Task: estimate the PBEsol+SOC result for Cr2FeO6Sn (#146).
Answer: calculated bandgap 0.00 eV

Q: What does r2SCAN meta-GGA give for C2Ta3Zn (#194)?
A: The calculated bandgap is 0.00 eV.

Q: What does r2SCAN meta-GGA give for Ge4PdPt3 (#6)?
A: The calculated bandgap is 0.00 eV.

Q: What does r2SCAN meta-GGA give for NbPd4Cu2 (P1)?
A: The calculated bandgap is 0.00 eV.

Q: What does HSE06 hybrid DFT give for CaCrFeP2 (I-4m2)?
A: The calculated bandgap is 0.00 eV.

Q: What does r2SCAN meta-GGA give for IrNb4S8 (P63/mmc)?
A: The calculated bandgap is 0.00 eV.

Task: estimate the r2SCAN meta-GGA result for FeSSe (#31).
Answer: calculated bandgap 1.01 eV

Q: What does HSE06 hybrid DFT give for Cd6HgSe3Te4 (#160)?
A: The calculated bandgap is 0.74 eV.

Task: estimate the HSE06 hybrid DFT result for Cl2Cu3O4Ra2 (#139).
Answer: calculated bandgap 1.84 eV

Q: What does HSE06 hybrid DFT give for B17N15 (R3m)?
A: The calculated bandgap is 2.47 eV.

Q: What does DD-r²SCANH give for MgSnP2 (I-42d)?
A: The calculated bandgap is 2.28 eV.

Task: estimate the HSE06 hybrid DFT result for YUO4 (R-3m).
Answer: calculated bandgap 2.71 eV

Task: estimate the HSE06 hybrid DFT result for Y2AuTe (Cmcm).
Answer: calculated bandgap 0.00 eV

Task: estimate the r²SCAN+D3(BJ) result for C6H8N10O10 (P-1) (at 1.5 GPa).
Answer: calculated bandgap 2.50 eV

Task: estimate the HSE06 hybrid DFT result for Cu2GaAlSe2S2 (C2).
Answer: calculated bandgap 2.18 eV

Task: estimate the HSE06 hybrid DFT result for O4VZr (#14).
Answer: calculated bandgap 2.36 eV

Task: estimate the GW (G0W0 from r²SCAN) result for O7V2Zn2 (#2).
Answer: calculated bandgap 3.99 eV

Q: What does HISS+SOC give for SrCuGe2 (R-3m)?
A: The calculated bandgap is 0.00 eV.

Q: What does HSE06 hybrid DFT give for K2O8W (#167)?
A: The calculated bandgap is 4.29 eV.

Task: estimate the TASK result for the (11-20) surface of InSbSe2 (R-3m) (18.7 Å film).
Answer: calculated bandgap 0.00 eV

Q: What does r2SCAN meta-GGA give for GaMn8Nb3 (#156)?
A: The calculated bandgap is 0.00 eV.

Q: What does r²SCAN+U+rVV10 give for Cl7Cr2In3 (#12)?
A: The calculated bandgap is 0.00 eV.

Task: estimate the r²SCAN+rVV10 result for LaSbTe (#62).
Answer: calculated bandgap 0.00 eV

Q: What does revTPSS give for BiLaPd (#216)?
A: The calculated bandgap is 0.20 eV.
In experiments on BiLaPd (F-43m), the band gap is 0.05 eV (polycrystal, Arrhenius slope of high-temperature resistivity).

Task: estimate the HSE06 hybrid DFT result for Cs3HfLa3S8 (#166).
Answer: calculated bandgap 2.95 eV

Q: What does GW (G0W0 from r²SCAN) give for SrAg2SiSeS3 (P1)?
A: The calculated bandgap is 1.72 eV.

Task: estimate the SG4 result for Ta5Zn3 (#140).
Answer: calculated bandgap 0.00 eV

Q: What does HSE06 hybrid DFT give for Ac3HoK4S8 (#166) (remark: 4f levels left out)?
A: The calculated bandgap is 3.47 eV.

Q: What does HSE06 hybrid DFT give for EuO12Sr3Zr4 (#6)?
A: The calculated bandgap is 1.96 eV.

Q: What does r2SCAN meta-GGA give for SrLa3Co8P8 (P4/mmm)?
A: The calculated bandgap is 0.00 eV.

Task: estimate the AM05 result for GaInN4ScY (#6).
Answer: calculated bandgap 1.59 eV

Q: What does HISS+SOC give for Au2GeTe4Zn (#82)?
A: The calculated bandgap is 0.20 eV.